DFT results

MnCu3Zn4 in P4/mmm, tetragonal by PBEsol => volume 12 Å^3/atom
Cd2SiS4 in I-4 by r2SCAN+rVV10 => volume 23 Å^3/atom
LaAgW2O8 in I-4, +0.5% uniaxial strain along [110] by PBEsol => volume 14 Å^3/atom
Ga3N2As in R32, rhombohedral by rVV10 => volume 21 Å^3/atom
TiV2C in P4/nmm, tetragonal by PBEsol => volume 12 Å^3/atom
UNi4In in F-43m, cubic by r2SCAN => volume 14 Å^3/atom
CeAl4C4 in I4/m by r2SCAN => volume 12 Å^3/atom
AgCuIn2 in P-6m2, hexagonal by SOGGA => volume 18 Å^3/atom
HgSbAs in I2_12_12_1, orthorhombic by rev-vdW-DF2 => volume 29 Å^3/atom
Sr3Sc4O9 in R3, rhombohedral by r2SCAN+rVV10 => volume 14 Å^3/atom
C8H5NiS3Se2 in P2_1, monoclinic by r2SCAN+rVV10 => volume 14 Å^3/atom; vs lab value: volume = 14.97 Å³/atom (293 K, diffraction)
Rh4BiP3S4 in P1, triclinic, P1 configuration, 42% heteroatomic pairs by PET-OMAD-S+D3(BJ) (machine-learned potential) => volume 15 Å^3/atom
BaSr5SSe3Te2 in Cm, monoclinic, under uniaxial strain of -2.4% in the [100] direction by SevenNet-0 (machine-learned potential) => volume 33 Å^3/atom